Simulation summary

InPd2 (C2/m) / optB86b-vdW (remark: doubtful: it includes the strain energy of another functional's geometry) / formation energy per atom -0.50 eV per atom; vs measured: InPd2 (Pnma): formation enthalpy -181.2 kJ/mol, or -0.6261 eV/atom (powder, 320 K, liquid-tin solution calorimetry)
CdCu2S3SeSn (Cm) / r²SCAN / bulk modulus B 69 GPa